With r2SCAN+rVV10 with HSE06 band edges, we obtain for Ho(In) in tetragonal In2Se2S [I4_1md] an emission FWHM at 300 K for hole capture in charge state -2 of 0.44 eV.
Calculations on rhombohedral Hf2Cr3Al [R-3m] with DFT-r2SCAN yield a Cr NQCC (absolute value) of 6.94 MHz, a highest Cr NQR frequency of 3.66 MHz, an electric field gradient (EFG) Vzz at aluminum nuclei of -1.23 ×10²¹ V/m², an Al quadrupolar asymmetry parameter ηQ of 0.42, an Al NQCC (absolute value) of 4.38 MHz and a highest Al NQR frequency of 1.27 MHz.
In the lab, Ga2AlN3 (alloy, P63mc) shows a band gap of 4.09 eV (film, photoluminescence peak). Calculations on trigonal Ga2AlN3 [P3m1] (at 5 GPa) with GW (G0W0 from HSE06) yield a theoretical smallest direct gap of 4.400 eV.
With DFT (LDA), we obtain for rhombohedral Li3BaSr2P3 [R32] (remark: doubtful: it includes the strain energy of another functional's geometry) an enthalpy of mixing ΔH_mix from the P-6m2 end members LiSrP and LiBaP of 8.773 meV atom⁻¹.
With Boltzmann equation in r2SCAN, we obtain for orthorhombic HfSnO4 [P2_12_12] a proportion of κL due to wave-like phonon tunnelling at 300 K (Boltzmann equation, r2SCAN) of 2.05 %, a max/min LTC anisotropy at 300 K (DFT-r2SCAN + BTE) of 1.65, a smallest principal value of the lattice thermal conductivity tensor at 300 K calculated with the r²SCAN functional of 9.00 W/m-K, a mean relative phonon linewidth at 300 K (BTE, r2SCAN) of 1.13 % and a mean κ_lat at T = 300 K obtained by solving the phonon Boltzmann equation with r2SCAN force constants of 12.69 W/m-K.
With r2SCAN + SOC, we obtain for Ba2Sc2O5 [Pbam] an energy separation of the spin-split valence bands of 0.00 meV, a valence-band spin-splitting constant of 0.00 eV Å, a spin splitting ΔCB of 0.00 meV and a SOC-induced spin-splitting parameter α (conduction band) of 0.00 eV Å.
Calculations on mobile electrons in trigonal AgScP2S6 [P-31c] with HSE06 + SOC yield a Seebeck coefficient (1e+18 cm⁻³ doping, 600 K) of -766 uV/K, a Seebeck coefficient (1e+19 cm⁻³ doping, 600 K) of -568 uV/K, a Seebeck coefficient (1e+20 cm⁻³ doping, 600 K) of -369 uV/K and a Seebeck coefficient (1e+21 cm⁻³ doping, 600 K) of -164 uV/K.
With DFT-r2SCAN, we obtain for rhombohedral Sc8As4S3 [R-3m] a volume per atom of 20 Å^3/atom.
Calculations on tetragonal ordered LaTe0.8S0.2 [I4/mmm] with r2SCAN+rVV10 yield a plasma energy of 3.75 eV, an rms Fermi velocity ⟨v_F²⟩^(1/2) of 5.34 ×10⁵ m/s, a figure of merit ρ0λ of 19.9 ×10⁻¹⁶ Ω m², a lowest free-carrier plasma energy of 2.42 eV, a maximum plasma frequency of 4.26 eV and a ρλ product along the best axis of 15.6 ×10⁻¹⁶ Ω m².
With DFT-r2SCAN, we obtain for the (023) surface of Ti4BN2 [Cmcm] an E_vac − EF of 3.6 eV.
With r2SCAN+rVV10, we obtain for hexagonal LaSeF(10-10) with a monoclinic AlNbO4(001) overlayer a work of interfacial separation of 0.55 J/m², a minimum atom–atom distance between film and substrate of 1.81 Å and an interface dipole (ID) of 0.21 eV.
With DFT-r2SCAN, we obtain for monoclinic ScYO4 [Cm] a lowest zone-center optical phonon frequency (negative if imaginary) of 166.1 cm⁻¹, a directionally averaged lattice thermal conductivity κL at 300 K of 12.06 W/m-K and a mean κ_lat of the monoisotopic crystal at T = 300 K of 12.06 W/m-K.
With DFT-r2SCAN, we obtain for monoclinic Ca4Ni2Zn3 [C2/m] a calcium 3d density of states at the Fermi energy per eV per calcium atom of 0.48, a nickel 3d density of states at the Fermi energy per eV per nickel atom of 0.35 and a zinc 3d density of states at the Fermi energy per eV per zinc atom of 0.008.
Calculations on triclinic Ni2InGeO6 [P1] with r2SCAN+U yield a conduction-band effective mass of 4.50 m₀.
With PBEsol+DMFT, we obtain for monoclinic Cu3Al2NiO6 [C2/m] a maximum PM-phase persistent d-shell moment of 1.774 Bohr magnetons and a largest instantaneous d-shell magnetic moment of 1.835 Bohr magnetons.
With r2SCAN+rVV10, we obtain for rhombohedral TlBiS2(10-14) with a cubic HoHg(110) overlayer a minimum atom–atom distance between film and substrate of 2.56 Å.
Calculations on a (001) slab of monoclinic ZrCu [Cm] (terminated by Zr over Zr and 2 Cu) with DFT-r2SCAN yield an E_vac − EF of 3.5 eV.
Calculations on hexagonal ordered CaCuAs0.5Sb0.5 [P-6m2] with DFT (LDA) yield a bulk elastic modulus of 68 GPa.
With DFT-HSE06, we obtain for orthorhombic ordered Na1.5Li1.5H2At [C222] a theoretical band gap of 3.9 eV.
Calculations on orthorhombic Ba2Ag8Se7 [Pmn2_1] with r2SCAN shifted to the HSE06 gap yield a refractive index at 589 nm for light polarized along a of 3.42, a refractive index n along [010] at λ = 589 nm of 3.95 and a real part of the refractive index for E ∥ c at 589 nm of 3.37.
With DFT-r2SCAN, we obtain for triclinic Ge3(PO4)F3 [P1] a wavenumber of the most intense infrared band of 1061 cm⁻¹, an integrated IR intensity (strongest peak) of 1147 km/mol, a sum of IR intensities of 7294 km/mol and a maximum polar LO phonon wavenumber of 1119 cm⁻¹.
Calculations on Sn(In) in trigonal ordered In0.25Ga0.75N [P3m1] with DFT-HSE06 yield a trap level Et − Ev (+1/0) of 1.84 eV and a trap depth Ec − Et (+1/0) of 0.02 eV.
With r2SCAN+rVV10, we obtain for orthorhombic Fr3O4At [Imm2] a minimum oxygen–astatine bond distance d_min of 1.94 Å and a minimum francium–oxygen bond distance d_min of 2.78 Å.
With r2SCAN + SOC, we obtain for rhombohedral Nb2V3Mn [R-3m] an orbital contribution to the V magnetic moment with spins oriented along the a axis of -0.005 Bohr magnetons.